r2SCAN with HSE06 band edges predicts that a copper vacancy in tetragonal CaCuSF (space group P4/nmm, tetragonal) has a (-1/0) acceptor level above the valence band of 0.11 eV and a (-1/0) acceptor level below the conduction band of 2.79 eV.
r2SCAN predicts that CaRh3Ge6 (space group Cmcm) has a NN Rh–Ge separation of 2.32 Å and a NN Ca–Ge separation of 3.08 Å.
r2SCAN predicts that monoclinic BaGaAlO₄ (space group C2, monoclinic) (remark: signs depend on the cell's orientation) has a NLO coefficient d23 of 1.13 pm/V, a NLO coefficient d22 of -0.53 pm/V, a NLO coefficient d16 of -0.45 pm/V and a NLO coefficient d14 of -0.36 pm/V.
r2SCAN predicts that monoclinic hafnium titanate (space group P2/c, monoclinic) has an incompressibility of 199 GPa. As measured, HfTiO4 (columbite-type (alpha-PbO2), disordered cations, Pbcn) has a bulk modulus of 147 GPa (ceramic, 300 K, high-pressure x-ray diffraction).
r2SCAN predicts that hexagonal SrRh₆Ge₄ (space group P-6m2, hexagonal) has an intraband plasma frequency of 3.09 eV, a Fermi velocity vF (rms) of 3.92 ×10⁵ m/s, a product of resistivity and mean free path of 22.2 ×10⁻¹⁶ Ω m², a plasma frequency along the direction where it is lowest of 2.97 eV, a largest intraband plasma frequency of 3.32 eV and a figure of merit ρλ along the optimal transport axis of 20.3 ×10⁻¹⁶ Ω m².
r2SCAN gives tetragonal Ni₁₂SiAs₃ (space group P4/mmm, tetragonal) a Ni 3d projected DOS at the Fermi level (states/eV per Ni atom) of 0.79, a Si 3p projected DOS at the Fermi level (states/eV per Si atom) of 0.19, an As 4s projected DOS at the Fermi level (states/eV per As atom) of 0.039 and an As 4p projected DOS at the Fermi level (states/eV per As atom) of 0.54.
r2SCAN gives tetragonal CdZnSb₃As (space group P4₁, tetragonal) (temperature: 300) a largest eigenvalue of κ_lat (r2SCAN, phonon BTE, T = 300 K) of 4.00 W m⁻¹ K⁻¹, an isotopically pure average lattice thermal conductivity at room temperature (r2SCAN, BTE) of 3.79 W m⁻¹ K⁻¹, a relative weight of four-phonon processes in the scattering of heat-conducting phonons at room temperature (r2SCAN Boltzmann transport) of 9.4 %, a mean free path above which phonons carry half of the heat at room temperature (Boltzmann transport, r²SCAN) of 193.9 nm, a lattice thermal conductivity along the a axis at room temperature from the Boltzmann transport equation with r2SCAN of 4.00 W m⁻¹ K⁻¹ and a κ_lat,b (300 K, BTE, r2SCAN) of 4.00 W m⁻¹ K⁻¹.
r2SCAN gives orthorhombic Cs₃Li₂Cl₅ (space group Imm2, orthorhombic) an ε(0) of 7.